Q: What does PBE give for Na3TeF (Pm-3m)?
A: The calculated band gap is 2.10 eV.

Task: estimate the PBE+D3(BJ) result for spinel cadmium gallate ((001)-plane biaxial strain: +0.5%).
Answer: calculated band gap 1.78 eV
In the lab, unstrained CdGa2O4 (Fd-3m) shows a band gap of 3.5 eV (powder, diffuse reflectance).

Task: estimate the HSE06 result for CaH6Rb2Zn (Fm-3m).
Answer: calculated band gap 3.33 eV

Task: estimate the PBEsol+SOC result for AlBPSb (P3m1).
Answer: calculated band gap 0.48 eV